Simulation summary

[r2SCAN0] ordered Cd0.4Zn0.6Se (space group I-4m2, No. 119): computed bandgap energy = 2.83 eV
[r2SCAN] CePtGe (space group Pmmn, No. 59): DOS at E_F = 0.78 per eV per atom
[r2SCAN+rVV10] ZnC8O4F4·4H2O (space group P-1, No. 2): average net Bader charge per Zn atom = 1.44 e, average net Bader charge per H atom = 0.63 e, average net Bader charge per C atom = 0.77 e, average net Bader charge per O atom = -1.25 e, average net Bader charge per F atom = -0.68 e
[r2SCAN+rVV10] Cs3Tl2Br7 (space group I4/mmm, No. 139): average net Bader charge per Cs atom = 0.87 e, average net Bader charge per Tl atom = 0.88 e, average net Bader charge per Br atom = -0.62 e
[r2SCAN] Cu2MgO4 (space group I41/a, No. 88), at 600 K: lattice thermal conductivity κ_L of an individual 100 nm crystallite along the a axis = 2.7 W/m·K, b-axis lattice thermal conductivity of a single 100 nm grain = 2.7 W/m·K, lattice thermal conductivity κ_L of an individual 100 nm crystallite along the c axis = 2.9 W/m·K
[r2SCAN+rVV10] ordered Rb0.5K0.5InCl4 (space group I-4, No. 82): number of electrons in occupied 4p states per Rb atom = 6.0, Rb 4p-band center vs. VBM (occupied states) = -7.96 eV, number of electrons in occupied 3p states per K atom = 6.0, K 3p-band center vs. VBM (occupied states) = -10.94 eV, number of electrons in occupied 5s states per In atom = 0.8, In 5s-band center vs. VBM (occupied states) = -5.83 eV
[r2SCAN+rVV10] CuSe2(010) on Au(111), fit 2: ideal work of separation = 1.04 J/m2, shortest nearest-neighbour distance across the interface = 2.54 Å, interfacial contact potential = -0.0952 eV
[PBEsol] wurtzite ZnTe (space group P63mc), +1.5% biaxial strain in the (10-10) plane (remark: without LO-TO splitting): highest optical phonon frequency at Γ = 179 1/cm [expt.: unstrained ZnTe (zinc blende, F-43m): highest zone-centre phonon 177 cm⁻¹ (single crystal, 300 K, off-resonance Raman)]
[r2SCAN+rVV10] Sr5Ca3Te8 (space group R-3m): lattice vibrational free energy at 50 K = 19 meV/atom, lattice vibrational free energy at 100 K = 12 meV/atom, lattice vibrational free energy at 200 K = -15 meV/atom, lattice vibrational free energy at 298 K = -55 meV/atom, lattice vibrational free energy at 600 K = -221 meV/atom, lattice vibrational free energy at 1000 K = -500 meV/atom
[rVV10] V3S2 (space group I4/mmm, No. 139): lowest optical-branch frequency at the BZ center (negative for an imaginary mode) = 82.87 1/cm
[HSE06 + spin-orbit coupling] α-rubidium azide (space group I4/mcm, No. 140), hole transport: Seebeck coefficient α for a doping density of 1e+18/cm³ at room temperature = 632 uV/K, Seebeck coefficient α for a doping density of 1e+19/cm³ at room temperature = 435 uV/K, Seebeck coefficient α for a doping density of 1e+20/cm³ at room temperature = 245 uV/K, Seebeck coefficient α for a doping density of 1e+21/cm³ at room temperature = 104 uV/K
[r2SCAN] NaTmP2O7 (space group C2, No. 5): E_form = -2.90 eV/atom
[r2SCAN+rVV10 with HSE06 band edges] NiGe(001) deposited on 4H SiC(11-20) (remark: this method failed a lab check: a barrier's change between two metals on one substrate): φ_Bn = 1.32 eV, φ_Bp = 1.82 eV
[r2SCAN] Ni5AlP (space group P4/mmm, No. 123): ρλ figure of merit along the worst transport axis = 34.4 ×10⁻¹⁶ Ω m²
[HSE06] Tl2ZrBr2Cl4 (space group C2/m, No. 12): computed bandgap energy = 3.93 eV
[r2SCAN+rVV10] Nb3Te(110) on AlP(110) (remark: this method failed a lab check: work of separation): ideal work of separation = 3.60 J/m2